formula  space group  case  functional  remark  result  observed
Sc3HfO4  Cmmm  (110) surface  DFT (r2SCAN)  -  surface energy 0.72 J/m²  -
tetragonal Ni12In2AlTe2  I4mm  -  DFT (r2SCAN)  the magnetic order is undecided  largest atomic moment 0.53 μB; magnetisation 0.09 T; size of the spin polarisation at Fermi level 30 %; lead of parallel spins over the best other order 0.0 meV per magnetic atom  -
Ir3Co5  I4/mmm  neutral Co-on-Ir antisite (next to 8 Co and 4 Ir), 32-atom cell  DFT (r2SCAN)  -  density of states within about 0.4 eV of the Fermi level 0.957 states/eV per atom; spin polarisation near the Fermi level -43.64 %; net spin moment of the cell 51.26 μB; largest spin moment on one atom 2.119 μB  -
tetragonal KMnP  P4/nmm  -  r2SCAN+rVV10  -  shear modulus 23.9 GPa; Young's modulus 58.3 GPa; Poisson ratio 0.22; density 3.11 g/cm³; hydrostatic bulk modulus 33.7 GPa; universal anisotropy index 1.2  -
rhombohedral NaScIn2Br6  R3  -  r2SCAN+rVV10  -  distance to the next valence band 0.10 eV  -
P21/c ZnAs2(100) on I-4 Cu2ZnSnS4(001)  -  -  r2SCAN+rVV10  -  work of separation 1.04 J/m²; shortest distance across 2.25 Å; interface dipole -0.0548 eV  -
triclinic BaSn2AsN  P-1  -  DFT (r2SCAN)  -  density 5.71 g/cm³; energy above competing phases 109 meV/atom; cohesive energy 3.70 eV/atom  -
monoclinic LiSrBO3  P21/c  -  hybrid DFT (HSE06)  -  volume 11.8 Å³ per atom  volume 11.64 Å³/atom (diffraction)
cubic double perovskite barium magnesium tungstate  -  -  RPBE  -  lattice constant a 8.260 Å  a = 8.108 Å (diffraction)
orthorhombic YbAuAl  Pnma  -  DFT (r2SCAN)  -  resistivity times mean free path along worst axis 23.3 ×10⁻¹⁶ Ω m²  -
BiHgO2Cl  P21/m  -  r2SCAN+rVV10  -  energy above hull 34 meV/atom; cohesive energy 3.11 eV/atom; density 8.25 g/cm³; formation energy with spin-orbit coupling -0.960 eV/atom  -
monoclinic C14H10Cl2Fe2O4Si  C2/c  -  r2SCAN+rVV10  -  mean Bader charge (Fe) 0.62 e; mean Bader charge (H) 0.11 e; mean Bader charge (Si) 1.55 e; mean Bader charge (C) 0.18 e; mean Bader charge (O) -1.21 e; mean Bader charge (Cl) -0.78 e  -
NaTlUBr6  P-31c  -  hybrid DFT (HSE06)  -  sizes of the largest moments within atomic spheres (U) 1.95 μB  -
monoclinic LaFeC2  Cc  -  DFT (r2SCAN)  -  nearest neighbours (C–C) 1.40 Å; nearest neighbours (Fe–C) 1.98 Å; nearest neighbours (La–C) 2.74 Å  -
orthorhombic dimolybdenum carbide  -  -  DFT (r2SCAN)  -  plasma energy 4.7 eV; root mean square Fermi speed 0.44 ×10⁶ m/s; states of both spins at Fermi level 0.54 per eV per atom; electron phonon coupling lambda 0.69; transport electron phonon coupling 0.70; phonon energy below which half of the transport coupling lies 21 meV  electron–phonon coupling constant 0.51 (polycrystal, by McMillan's formula, inverted McMillan formula)
monoclinic PdGa2Br8  C2/m  -  r2SCAN+rVV10  -  band centre from the valence band top (filled shells, Br 4p) -1.94 eV  -